[r2SCAN+rVV10] AsS2 (P2_1): formation energy per atom = -0.12 eV atom⁻¹
[r2SCAN + SOC] SrTe2F10 (C2/c), p-type carriers: highest power factor normalised by the relaxation time at 300 K = 19 ×10¹⁰ W/(m K² s), highest power factor normalised by the relaxation time at 600 K = 28 ×10¹⁰ W/(m K² s), highest power factor normalised by the relaxation time at 900 K = 29 ×10¹⁰ W/(m K² s)
[PBEsol+DMFT] ZrTiCSe (P6_3mc), neutral Va(C), 32-atom host supercell: long-time d-shell moment in the paramagnet (maximum over sites) = 0.174 μ_B, largest instantaneous d-shell moment m_inst = 1.579 μ_B
[r2SCAN+rVV10] cubic LuPd (100)/polar orthorhombic ZrO2 (100) interface (remark: this method failed a lab check: work of separation): work per unit area to separate the interface into two free surfaces = 2.32 J/m2
[HSE12s] Cs2ScCl5 (P4/mmm): calculated VBM–CBM gap = 5.39 eV
[r2SCAN+rVV10] amorphous Ge0.21Te0.12Se0.47S0.2 (remark: a learned potential made the glass; its conductivities tend to be high): k_min(300 K) in the Cahill-Pohl model = 0.25 W/(m·K), κ_min (Cahill-Pohl, high-T limit) = 0.26 W/(m·K), longitudinal sound velocity = 2.17 km/s, shear sound velocity = 1.18 km/s
[DFT-PBEsol] CsRbLi4BiSb (Pmm2), at 4 GPa: lowest Γ-point phonon frequency excluding acoustic modes (imaginary reported as negative) = 47.18 1/cm
[DFT-r2SCAN] Ta2Ti2Ir3Rh (Fmmm): lowest Γ-point phonon frequency excluding acoustic modes (imaginary reported as negative) = 28.43 1/cm
[r2SCAN+rVV10] SnTe2 (Pbca): electronic density of states at the Fermi level N(EF) = 0.17 per eV per atom
[DFT-r2SCAN] MgAg6Ge (P4/mmm): reflectance at 450 nm = 57 %, reflectance at 550 nm = 80 %, reflectance at 633 nm = 82 %, reflectance at 650 nm = 82 %
[r2SCAN+rVV10] zinc-blende CdS (F-43m): bulk modulus B = 63 GPa; vs expt.: CdS (P63mc): bulk modulus 62 GPa
[r2SCAN + SOC] Sr3PbF8 (I4/mmm): r²SCAN energy gap with spin-orbit interaction = 5.22 eV
[r2SCAN+rVV10 with HSE06 band edges] Pnma Ca2Ge(001) on I222 Ag2BaSnSe4(001): hole barrier from Ca2Ge into Ag2BaSnSe4 = 0.30 eV, electron barrier from Ag2BaSnSe4 into Ca2Ge = 0.13 eV
[DFT-r2SCAN] Sc7Al (Fm-3m): mean atomic volume = 23.5 Å³/atom
[DFT-HSE06] SnWO4 (Pnna): calculated Eg^dir = 2.15 eV, calculated SOC-corrected band gap = 2.05 eV, calculated SOC-corrected minimum direct gap = 2.06 eV; vs expt.: band gap 1.7 eV (α, approximate); SnWO4 (β, P213): optical gap 2.91 eV (powder, microcubes)
[DFT-HSE06] Ba3MgRu2O9 (P6_3/mmc), (0001) slab, a half layer of Mg termination above 3 O, from the bulk band edges: surface ionization potential (IP) = 4.94 eV